DFT results

compound, symmetry, functional, result, measured
Pd6Pt5In, Cmmm, r2SCAN, energy above the convex hull 14 meV per atom; atomization energy per atom 4.80 eV per atom; electronic density of states at the Fermi level N(E_F) 1.23 per eV per atom; unrenormalised electronic heat capacity coefficient 34.7 mJ/(mol K²); density ρ 15.57 g/cm³; energy of formation including the spin-orbit interaction -0.178 eV per atom, -
KSrBiCl6, P-31c, r²SCAN+rVV10, C_v(50 K) 100.8 J/(mol K); C_v(100 K) 166.5 J/(mol K); C_v(200 K) 206.1 J/(mol K); C_v(298 K) 216.0 J/(mol K); C_v(600 K) 222.3 J/(mol K); C_v(1000 K) 224.1 J/(mol K), -
orthorhombic TiNbZnIn, Pmmm, r2SCAN, energy above the convex hull 39 meV per atom; atomization energy per atom 3.94 eV per atom; electronic density of states at the Fermi level N(E_F) 0.52 per eV per atom; unrenormalised electronic heat capacity coefficient 4.92 mJ/(mol K²); density ρ 7.71 g/cm³, -
hexagonal WTe₂, P6̄m2, r²SCAN+rVV10, phonon entropy S_ph(50 K) 14.4 J/(mol K); phonon entropy S_ph(100 K) 41.4 J/(mol K); phonon entropy S_ph(200 K) 83.7 J/(mol K); phonon entropy S_ph(298 K) 111.6 J/(mol K); phonon entropy S_ph(600 K) 162.6 J/(mol K); phonon entropy S_ph(1000 K) 200.4 J/(mol K), "WTe2 (Pmn21): standard entropy 132.7 J/(mol K) (298.15 K, adiabatic calorimetry)"